Computed values

Na$_2$SrGeS$_4$ (R3c) | GGA-PBEsol | unit cell dimension a 23.487 Å | unit cell dimension c 6.903 Å; vs expt.: a = 23.543, c = 6.946 Å (296 K, diffraction)